compound & space group & system & functional & V/N [A^3/atom] & observed \\
\hline
Hf3TaSe6Te2 & P2/m & - & HSE06+D3(BJ) & 23.8 & - \\
C8H10N4OS2 & P21, monoclinic & - & r2SCAN+rVV10 & 10.2 & - \\
IrO6V2 & P42/mnm, tetragonal & - & r2SCAN & 10.0 & - \\
O9V4 & Pnma, orthorhombic & - & r2SCAN+U & 11.6 & volume 11.76 Å³/atom (diffraction) \\
Fe6InSb & P4/mmm, tetragonal & +1.2% biaxial strain in the (001) plane & PBEsol & 13.2 & - \\
HfB12 & Fm-3m & - & r2SCAN & 7.7 & - \\
CoNi3Sn6Y & Cm, monoclinic & - & PBEsol & 18.8 & - \\
CN2Sr & Pa-3, cubic & - & r2SCAN+rVV10 & 15.7 & CN2Sr (R-3m): volume 17.12 Å³/atom (293 K, diffraction) \\